Calculated properties

monoclinic Na3Ta12O31 (Pm) by r2SCAN meta-GGA → incompressibility 182 GPa
rhombohedral YScS2 (R-3m) by r2SCAN meta-GGA → interband ε_2 at 3 eV 1.1, interband ε_2 at 5 eV 4.0
monoclinic Ta2PtSe6 (C2/m) by r²SCAN+rVV10 → ρλ along the worst axis 214 ×10⁻¹⁶ Ω m²
cubic Ba2YZrO6 (Fm-3m) by r2SCAN meta-GGA → bare plasma frequency ω_pl 1.87 eV, rms band velocity at the Fermi level 2.08 ×10⁵ m/s, resistivity–mean free path product (ρλ) 30.4 ×10⁻¹⁶ Ω m², transport spin polarization -100 %
tetragonal LaAuTe (P4/nmm) by PET-OMat-S (machine-learned potential) → softest optical mode frequency at q = 0 (negative if unstable) 30.12 cm-1
Nb2PdPt9 (P4/mmm) by r2SCAN meta-GGA → real part of the dielectric function at 633 nm -3.4, Im(ε) at 633 nm 43
4H-SnS2 by rev-vdW-DF2 (remark: without LO-TO splitting) → highest optical phonon frequency at Γ 337 cm-1; vs observed: SnS2 (P-3m1): highest zone-centre phonon 339 cm⁻¹ (single crystal, room-temperature far-infrared reflectivity)
Pd6Cu5Ag (Cmmm) by r2SCAN meta-GGA → real part of the dielectric function at 633 nm -9.1, Im(ε) at 633 nm 16